DFT results

tetragonal Ag1 Sr5 (P4/mmm, #123) (+2% biaxial (100) strain at constant perpendicular cell length) was studied in hybrid DFT (HSE06), where its computed band gap equals 0.00 eV.
Within r²SCAN + SOC, positive charge carriers (holes) in orthorhombic Ir1 Lu1 Si1 (Pnma, #62) (remark: The undoped crystal's own electrons and holes change the coefficient by 10 μV/K or more up to 10²¹ per cm³ at 300 K, up to 10²¹ at 600 K and up to 10²¹ at 900 K, and the second set's often at heavier doping and lower temperature too. Those values, of which some even have their sign reversed, hang on the overlap, and on giving electrons and holes the same relaxation time. HSE06 gives these bands no gap) is found to have a Seebeck coefficient at 600 K (doping 1e+18 per cm³) of -10 μV/K, a Seebeck coefficient at 600 K (doping 1e+19 per cm³) of -10 μV/K, a Seebeck coefficient at 600 K (doping 1e+20 per cm³) of -10 μV/K and a Seebeck coefficient at 600 K (doping 1e+21 per cm³) of -9 μV/K.
Within hybrid DFT (HSE06), orthorhombic Ag1 K1 Te3 U1 (Cmcm, #63) is found to have a computed band gap of 1.45 eV.
KAg2SbS3 (P-1) was studied in rev-vdW-DF2, where its lattice constant a equals 6.734 Å, its lattice constant b equals 9.435 Å, its lattice constant c equals 10.812 Å, its cell angle α equals 90.27 degrees, its cell angle β equals 93.31 degrees and its cell angle γ equals 90.98 degrees.
monoclinic Au1 In1 S1 (P2_1/c, #14) was studied in r²SCAN + SOC (remark: The undoped crystal's own electrons and holes change the coefficient by 10 μV/K or more up to 10¹⁸ per cm³ at 900 K, and the second set's often at heavier doping and lower temperature too. Those values hang on the gap, and on giving electrons and holes the same relaxation time. r2SCAN usually makes a gap too narrow. HSE06 gives these bands a gap of 1.37 eV), where its undoped Seebeck coefficient (600 K) equals -33 μV/K and its undoped Seebeck coefficient (900 K) equals -110 μV/K.
Within DFT (r2SCAN), cubic Cu1 Pd1 Zn2 (Fm-3m, #225) is found to have an electrons per atom (filled shells, Pd 4d) of 9.6, a band centre from the Fermi level (filled shells, Pd 4d) of -3.49 eV, an electrons per atom (filled shells, Cu 3d) of 9.8, a band centre from the Fermi level (filled shells, Cu 3d) of -3.18 eV, an electrons per atom (filled shells, Zn 3d) of 10 and a band centre from the Fermi level (filled shells, Zn 3d) of -7.59 eV.
Within hybrid DFT (HSE06), cubic europium(II) bromide (EuBr2) (Fm-3m, #225) is found to have a computed band gap of 3.57 eV.
A tungsten monovacancy in 2H-tungsten diselenide (P6_3/mmc, #194) was studied in hybrid DFT (HSE06) (remark: at or just beyond a band edge in HSE06), where its transition level above valence band (+1/0) equals -0.01 eV and its transition level below conduction band (+1/0) equals 1.45 eV.
cubic Ag2 Ge1 In1 (F-43m, #216) was studied in DFT (r2SCAN), where its energy of formation equals 0.25 eV per atom.
Within DFT (r2SCAN), Co2PtSe4 (Fd-3m) is found to have a field gradient's asymmetry (Se) of 0.00.
orthorhombic As5 Ga4 In2 P1 (Pmm2, #25) was studied in DFT-LDA, where its computed smallest direct gap equals 0.177 eV.
SrMg2As2 (P-3m1) was studied in r²SCAN + SOC, where its undoped Seebeck coefficient with scattering by density of states (900 K) equals -220 μV/K.
rhombohedral Eu1 Ge7 Ir3 (R-3c, #167) was studied in DFT (r2SCAN), where its mean Bader basin volume (Eu) equals 17.1 Å³, its mean Bader basin volume (Ir) equals 20.7 Å³ and its mean Bader basin volume (Ge) equals 15.5 Å³.
Within r²SCAN+rVV10 with HSE06 band edges, a hydrogen interstitial defect in hexagonal Mo1 S4 W1 (P-6m2, #187) (in the growth regime where the defect forms most readily) (remark: further charges may be stable) is found to have a formation energy with Fermi level in mid gap of 2.06 eV.
Within DFT (r2SCAN), La3Zr2TaN6 (C2/m) is found to have an elastic constant (C46) of 12.4 GPa.
Within r²SCAN+rVV10, triclinic C5H16Cl2MgO9P2 (P-1, #2) is found to have an energy of formation of -0.99 eV per atom.
Within HSE06 + SOC, holes in K2B12H12 (Fm-3) (remark: The holes are so heavy that they may hop rather than move in bands, which the calculation assumes) is found to have a Seebeck coefficient at 300 K (doping 1e+18 per cm³) of 862 μV/K, a Seebeck coefficient at 300 K (doping 1e+19 per cm³) of 664 μV/K, a Seebeck coefficient at 300 K (doping 1e+20 per cm³) of 465 μV/K and a Seebeck coefficient at 300 K (doping 1e+21 per cm³) of 266 μV/K.
Within LAK, trigonal F2 H1 K3 (P-3m1, #164) (remark: doubtful) is found to have a hole mass (harmonic mean over directions) of 4.312 m_e.
Within r²SCAN-L, AuIrS2 (R-3m) (+2% uniaxial strain along [0001]) is found to have a volume of 19.7 Å³ per atom.
A hydrogen monovacancy in monoclinic C6H2PO2F5 (P2_1, #4) (under growth conditions most conducive to the defect, on the 2a site at (0.47, 0.0, 0.89)) was studied in r²SCAN+rVV10 with HSE06 band edges, where its formation energy with Fermi level in mid gap equals 0.98 eV.
Within r²SCAN+rVV10, orthorhombic Cd1 Pr1 Rb1 Se3 (Cmcm, #63) is found to have a density of 5.12 g/cm³ and an energy above competing phases of 17 meV/atom.
Within optB88-vdW, orthorhombic indium tantalate (InTaO4) (Cmcm, #63) (-2.4% biaxial strain parallel to (001)) is found to have a mean electron mass of 0.59 electron masses.
Within r²SCAN+rVV10, monoclinic Ge3 Se4 Sn1 (Pm, #6) is found to have a lattice constant a of 4.560 Å, a lattice constant b of 3.877 Å, a lattice constant c of 11.09 Å, a density of 5.526 g/cm³, a mean distance to the nearest neighbour of 2.581 Å and a β of the conventional cell of 90.26 °.
Within HSEsol, MnRh (Pm-3m) is found to have a volume of 13.9 Å³ per atom. As measured, it has a volume of 14.10 Å³/atom (diffraction).
tetragonal Ba1 N4 Sr1 Ti2 (P4mm, #99) was studied in DFT (r2SCAN), where its lowest optical phonon at the zone centre (negative if imaginary) equals 95.66 cm⁻¹, its mean lattice thermal conductivity at 300 K equals 7.577 W/(m K), its lattice thermal conductivity across the c axis at 300 K equals 8.640 W/(m K), its lattice thermal conductivity along the c axis at 300 K equals 5.452 W/(m K) and its mean lattice thermal conductivity at 300 K with a single isotope of each element equals 7.623 W/(m K).
cubic HfN (100) covered by hexagonal YCu5 (11-21) was studied in r²SCAN+rVV10, where its work of separation equals 2.59 J/m², its shortest distance across equals 2.13 Å and its contact potential equals 1.79 eV.
Within DFT (r2SCAN), hexagonal Al9 Ba1 Ni1 (P6_3/mmc, #194) is found to have a bulk modulus of 74 GPa.
Ba2PH (P21/c) was studied in r²SCAN+rVV10, where its mean Bader charge (Ba) equals 1.32 e, its mean Bader charge (P) equals -1.89 e and its mean Bader charge (H) equals -0.75 e.
tetragonal As2 Ba1 Cu1 Mg1 (I-4m2, #119) was studied in DFT (r2SCAN), where its absorption of a small sphere in water (400 to 700 nm) equals 9.5 μm²/μm³ and its absorption of a small sphere in water (700 to 1350 nm) equals 14 μm²/μm³.
Within HISS+SOC, trigonal C1 La1 N2 O2 Y1 (P3m1, #156) (under 5 GPa) is found to have a lowest optical phonon at the zone centre (negative if imaginary) of 109.1 cm⁻¹.
Within r²SCAN + SOC, monoclinic yttrium oxyhydroxide is found to have a r2SCAN gap with the coupling of 4.78 eV.
tetragonal As1 In8 (I4/mmm, #139) was studied in DFT (r2SCAN), where its field gradient Vzz (As) equals 4.30 ×10²¹ V/m², its field gradient's asymmetry (As) equals 0.00, its quadrupole coupling size (As) equals 32.4 MHz and its highest NQR line (As) equals 16.2 MHz.